Formula, Space group, Case, Theory, Remark, Result, lab value
SrFeO3 (strontium ferrate(IV)), C2/m, -, r2SCAN+U, -, effective electron mass at 2° to the ab-plane normal 11 mₑ; conduction-band effective mass at 2° from the a axis 32 mₑ; effective mass of electrons along the crystallographic b axis 37 mₑ, -
Au2Ag3, R-3m, on the lattice of Ni2Ag3, r²SCAN, -, electronic DOS in a window of about ±0.2 eV centered on the Fermi energy 0.234 states/eV per atom, -
hexagonal Sc3In, -, -, r²SCAN, -, average Bader volume per Sc atom 16.2 Å3; average Bader volume per In atom 40.4 Å3, -
Mg2 N3 V1, Cmc21, Li_{Mg} center, r2SCAN with HSE06 band edges, further charges may be stable, no. of unpaired electrons for defect charge 0 1; no. of unpaired electrons for defect charge -1 0.00, -
"SrZrO3/PbZrxTi1−xO3 (x = 0.75) heterojunction, pseudomorphic on CaZrO3(001)", -, -, a dielectric-dependent hybrid + SOC, this method failed a lab check: barrier for electrons, conduction band lineup (second layer measured from the first layer) -1.49 eV, -
Ca2 Ge4 Ir3 Ti1, P-4m2, -, r²SCAN, -, interband imaginary permittivity ε″ at 0.5 eV 52; interband imaginary permittivity ε″ at 0.75 eV 33; interband imaginary permittivity ε″ at 1 eV 32; interband imaginary permittivity ε″ at 1.25 eV 25; interband imaginary permittivity ε″ at 1.5 eV 20; interband imaginary permittivity ε″ at 2 eV 18, -
HfS2/HfNI bilayer, -, -, r2SCAN+rVV10 with HSE06 band edges, this method failed a lab check: barrier for holes, valence band lineup (bottom layer measured from the top layer) 1.65 eV, -
Dy1 Rb1 Te3 Zn1, Cmcm, -, r2SCAN+rVV10, -, rms vibrational amplitude of Zn in the a direction at 298 K 0.127 Å; rms displacement of Zn along the b axis at 298 K 0.146 Å; root-mean-square displacement of zinc along the c axis at 298 K 0.120 Å; rms vibrational amplitude of Te in the a direction at 298 K 0.109 Å; rms displacement of Te along the b axis at 298 K 0.123 Å; root-mean-square displacement of tellurium along the c axis at 298 K 0.116 Å, -
F6 Ga1 K2 Li1, Fm-3m, K_{Li} center, r2SCAN with HSE06 band edges, further charges may be stable, no. of unpaired electrons for defect charge +1 1; no. of unpaired electrons for defect charge 0 0.00, -
2H-CuAlO2, P63/mmc, -, DD-RSH-CAM, -, calculated max. energy gap near E_F 4.420 eV; calculated HOMO-LUMO gap 4.420 eV, -
Na1 O5 V2, Pmmn, -, "r2SCAN, with PBEsol+U's ε∞", -, static ε_r 13.2, "static permittivity = 7.5 (single crystal, along c, far-infrared interference fringes at 1.2 THz)"
Ca10CuAg, I4/mmm, -, PET-OMat-S (machine-learned potential), -, min. optical phonon freq. at Γ (imag. as negative) 48.94 cm⁻¹, -
Gd1 La4 O7, R-3m, -, r²SCAN, -, average volume per atom 16.4 A^3/atom, -
rhombohedral K2LiAlF6, -, -, r2SCAN shifted to the HSE06 gap, -, direct optical absorption onset E_onset at 1 μm⁻¹ 10.30 eV; calculated absorption threshold measured from the band-gap energy 0.38 eV; direct optical absorption onset E_onset at 10 μm⁻¹ 10.89 eV; direct contribution to the absorption coefficient at 589 nm 0.00 per μm; η_max of an ideal 0.5 μm thick solar cell (direct transitions only) 0.0 %, -
Cu1 S8 Sc4 Y1, R3m, -, r²SCAN, signs depend on the cell's orientation, ionic part of the EO coefficient r33 0.71 pm/V; ionic part of the EO coefficient r51 -0.55 pm/V; ionic part of the EO coefficient r22 0.52 pm/V; ionic part of the EO coefficient r13 -1.15 pm/V, -
PrOBr (praseodymium oxybromide), P4/nmm, electron transport, HSE06, -, S at carrier concentration 1e+18 cm⁻³ and T = 900 K -782 uV/K; S at carrier concentration 1e+19 cm⁻³ and T = 900 K -584 uV/K; S at carrier concentration 1e+20 cm⁻³ and T = 900 K -389 uV/K; S at carrier concentration 1e+21 cm⁻³ and T = 900 K -209 uV/K, -